Calculated properties

Formula & Symmetry & Case & Theory & Remark & Result & observed \\
\hline
MoTe2O7 & Pmn21 & - & r2SCAN+D4 & - & crystal density 4.85 g/cm³; decomposition energy (negative if stable) 34 meV atom⁻¹ & - \\
3R-WS2 & R3m & sheet, 1 layer & r2SCAN+D3(BJ) & - & cleavage energy E$_{cl}$ 0.45 J/m^2 & - \\
Cr$_3$P$_2$O$_8$ & C2, #5 & - & r2SCAN+U & - & total magnetic moment per atom 0.31 μB/atom & - \\
Nb$_4$TaHf & P2/m, #10 & - & r²SCAN & - & heat of formation 0.03 eV per atom & - \\
cubic ReO$_3$ & - & +2.4% biaxial strain in the (001) plane, other dimensions held & PET-OMat-S (machine-learned potential) & - & strain energy 28.91 meV atom⁻¹; mean in-plane stress σ$_∥$ (positive = tensile) 13.33 GPa & - \\
NbHfC$_2$ & R-3m, #166 & - & r²SCAN & - & wavenumber of the lowest-lying optical phonon at the Brillouin zone centre (negative if imaginary) 143.8 cm⁻¹ & - \\
rhombohedral LaOF & - & - & r²SCAN & - & crystal density 6.04 g/cm³; decomposition energy (negative if stable) -58 meV atom⁻¹; cohesive energy per atom 6.71 eV per atom & LaOF (CaF2 type, Fm-3m): density = 6 g/cm³ (X-ray density from lattice constants, X-ray diffraction) \\
monoclinic AsBr2Cl5 & P21 & - & r2SCAN+D4 & - & V/N 33.1 Å3/atom & - \\
ZrS$_2$ & - & two-dimensional (2D) nanosheet, two layers, parallel, S over Zr & SevenNet-0+D3(BJ) (machine-learned potential) & - & interlayer binding energy of the bilayer 0.392 J/m^2 & - \\
CrCs$_2$O$_4$ & C2/m, #12 & - & r²SCAN & the crystal is unstable & reaction energy for O$_2$ evolution 5.72 eV per molecule & - \\
Ni7O8 & Fm-3m & - & r2SCANh & - & r2SCANh band gap 2.04 eV & - \\
S & P3$_1$21, #152 & - & r2SCAN+rVV10 & - & crystal density 2.24 g/cm³; cohesive energy per atom 3.05 eV per atom & S (Fddd): cohesive energy = 277 kJ/mol (sublimation energy); S (S8 molecular solid, Fddd): density = 2.07 g/cm³ (298 K) \\
LiZnAl3P4 & P-42m & - & r2SCANh & - & calculated bandgap energy 2.17 eV & - \\
ScCuS$_2$ & P-3m1, #164 & - & r²SCAN & - & crystal density 4.27 g/cm³; decomposition energy (negative if stable) 95 meV atom⁻¹; cohesive energy per atom 4.86 eV per atom & - \\
CaIBr & P2$_1$/c, #14 & temperature: 300 & Boltzmann equation in PET-MAD, on a structure that the potential relaxed and DFT didn't & - & MLIP-BTE ⟨κ$_{lat}$⟩ at 300 K 0.91 W/mK; largest principal value of the lattice thermal conductivity tensor at 300 K (machine learning interatomic potential, phonon BTE) 1.00 W/mK; smallest eigenvalue of κ$_{lat}$ (ML potential, phonon BTE, T = 300 K) 0.78 W/mK; MLIP-based Boltzmann-transport lattice thermal conductivity anisotropy (highest/lowest direction) at 300 K 1.28; orientation-averaged phonon thermal conductivity at 300 K excluding phonon-isotope scattering (BTE with MLIP force constants) 0.91 W/mK; average phonon linewidth-to-frequency ratio at 300 K from the Boltzmann transport equation with a machine-learned interatomic potential 5.2 % & - \\
RbBF$_4$ & F-43m, #216 & - & r²SCAN & - & V/N 16.5 Å3/atom & RbBF4 (Pnma): volume = 15.61 Å³/atom (diffraction) \\